First-principles data

| Compound | Symmetry | Functional | Remark | Atomic volume [A^3/atom] | experiment |
|---|---|---|---|---|---|
| CaCdSe2 | Pmn21 | r2SCAN | - | 28 | - |
| Zr12Al8N3 | R32 | r2SCAN | - | 18 | - |
| Hg2MgSTe2 | I-4m2, #119 | PBEsol | - | 31 | - |
| SrCuZn2In | Imm2 | HSE06 | - | 22 | - |
| Fe3Ge2Si | P6/mmm, #191 | r2SCAN | - | 14 | - |
| SrMg2AsBi | P3m1, #156 | PBEsol | - | 28 | - |
| C9H11N3O2S | P-1, #2 | r2SCAN+rVV10 | - | 9 | - |
| In4GaP5 | R-3m, #166 | MACE-MPA-0 (machine-learned potential) | - | 20 | - |
| TiNb2RuN4 | Pmm2, #25 | PBEsol | - | 11 | - |
| ZrZn | Pm-3m | LDA | - | 17 | volume 18.56 Å³/atom (diffraction) |
| YGa3 | P63/mmc, #194 | r2SCAN | - | 19 | - |
| calcite-type ferric borate | - | r2SCAN+D3 | D3 may have made this false | 9 | volume 8.95 Å³/atom (diffraction) |
| Pb3SnTe4 | P4/mmm, #123 | GFN1-xTB (tight binding) | - | 29 | - |